Computed values

With r²SCAN, we obtain for NiCu₂Sn in Amm2 a ΔHf of -0.02 eV atom⁻¹. In the lab, NiCu2Sn (alloy, Fm-3m) shows a formation enthalpy of -0.1461 eV/atom (298 K, tin solution drop calorimetry).
With r²SCAN, we obtain for BaAg₂ZnSb in Imm2 an average volume per atom of 25.1 Å³ per atom.